[r2SCAN+U] Li2CoCl4 [P2/m, no. 10]: bulk modulus = 28 GPa
[r2SCAN] Ti3FeIr2 [P4/mmm, no. 123]: bulk modulus = 205 GPa
[r2SCAN+U] SrCa2CoF8 [P2/m, no. 10]: bulk modulus = 87 GPa
[r2SCAN] SrCuZn [P-6m2, no. 187]: bulk modulus = 45 GPa
[r2SCAN] Ca3Zn9Al2 [Immm]: bulk modulus = 64 GPa
[SevenNet-l3i5 (machine-learned potential)] MgHg3S2Se2 [R3m, no. 160], keeping the MgCd3S2Se2 lattice: bulk modulus = 50 GPa
[r2SCAN] Ta4CrSi3 [I4/mcm, no. 140]: bulk modulus = 206 GPa
[r2SCAN] SrVCoP2 [I-4m2]: bulk modulus = 81 GPa
[r2SCAN] CaZrRh4 [F-43m, no. 216]: bulk modulus = 177 GPa
[PBEsol] ZrCo2In [Fm-3m, no. 225]: bulk modulus = 168 GPa
[r2SCAN] SrAgScF6 [P-31c, no. 163]: bulk modulus = 57 GPa
[r2SCAN+rVV10] In3SbTe2 [Immm, no. 71]: bulk modulus = 54 GPa
[r2SCAN+rVV10] Hg3Cd8MoTe12 [P1, no. 1]: bulk modulus = 42 GPa
[r2SCAN] Gd2Ti2O7 [Cmc21, no. 36]: bulk modulus = 152 GPa; vs observed: Gd2Ti2O7 (Fd-3m): bulk modulus = 176 GPa (high-pressure X-ray diffraction)
[PBEsol] TiTa2C2 [C2/c, no. 15]: bulk modulus = 234 GPa
[SevenNet-l3i5 (machine-learned potential)] MgCd2ZnO4 [Cm, no. 8]: bulk modulus = 106 GPa